Simulation summary

| formula | symmetry | functional | volume [Å³ per atom] | lab value |
|---|---|---|---|---|
| Cs2MgBeCl6 | P-3m1 | r2SCAN | 27 | - |
| NaB3O5 | No. 122 | r2SCAN | 14 | NaB3O5 (P21/c): volume 11.12 Å³/atom (diffraction) |
| SrLaCu2Sb2 | No. 164 | r2SCAN | 25 | - |
| Ca3Ga4MoO12 | No. 206 | LDA | 11 | - |
| ordered AuI0.5Cl0.5 | No. 35 | r2SCAN+rVV10 | 28 | - |
| YHg2 | No. 191 | LDA | 22 | volume 23.23 Å³/atom (diffraction) |
| TiHfCP | P4/mmm | SevenNet-0 (machine-learned potential) | 15 | - |
| TiWN | No. 156 | r2SCAN | 12 | - |